Q: What does r2SCAN+DMFT at 600 K give for NaGdCu2F8 (I422)?
A: The magnetic ions' share of the states at the poorer edge of the gap by DMFT, taken as 0 if there is no gap or a wide band sets it is 79 %.

Q: What does DFT-r2SCAN give for tetragonal Cu2 F6 Na1 Rb1 (P4/mmm)?
A: The site moments (Cu) is 0.77 μB.

Q: What does DSH give for trigonal As1 Bi1 O6 Sr1 (P312) (biaxially strained by +2.4% in the (0001) plane)?
A: The calculated smallest direct gap is 4.355 eV.

Task: estimate the r2SCAN+rVV10 result for tetragonal Li1 P1 Se4 Zn1 (I-4).
Answer: energy above hull 23 meV/atom, cohesive energy 3.12 eV/atom and density 4.09 g/cm³

Task: estimate the r2SCAN+rVV10 result for melt-quenched amorphous (SiO<sub>2</sub>)<sub>0.925</sub>(P<sub>2</sub>O<sub>5</sub>)<sub>0.075</sub> (remark: a learned potential made the glass; the cells have voids; this method failed its lab check; its conductivities tend to be low).
Answer: Allen-Feldman thermal conductivity (100 K) 0.420 W/(m K), Allen-Feldman thermal conductivity (150 K) 0.586 W/(m K), Allen-Feldman thermal conductivity (200 K) 0.702 W/(m K), Allen-Feldman thermal conductivity (250 K) 0.788 W/(m K), Allen-Feldman thermal conductivity (400 K) 0.942 W/(m K) and Allen-Feldman thermal conductivity (500 K) 0.999 W/(m K)

Q: What does DFT-r2SCAN give for ZnSnP2 (P-4m2)?
A: The density is 4.53 g/cm³, the energy above competing phases is -24 meV/atom and the cohesive energy is 3.14 eV/atom.
Experimentally, ZnSnP2 (chalcopyrite, I-42d) has a density of 4.527 g/cm³ (X-ray).

Task: estimate the r2SCAN+rVV10 result for monoclinic C<sub>7</sub>H<sub>7</sub>ClO<sub>2</sub>S (P2<sub>1</sub>/c).
Answer: mean Bader basin volume (C) 8.9 Å³, mean Bader basin volume (H) 5.9 Å³, mean Bader basin volume (O) 13.3 Å³, mean Bader basin volume (S) 27.8 Å³ and mean Bader basin volume (Cl) 30.2 Å³

Task: estimate the HSE06+D3 result for B1 strontium monosulfide.
Answer: volume 26.1 Å³/atom
Measurements on it find a volume of 27.27 Å³/atom (diffraction).